First-principles data

[r2SCAN+U] Ba3NiSb2O9 in P-3m1, #164: volume = 13.6 Å³/atom; vs experiment: Ba3NiSb2O9 (P63mc): volume 14.15 Å³/atom (diffraction)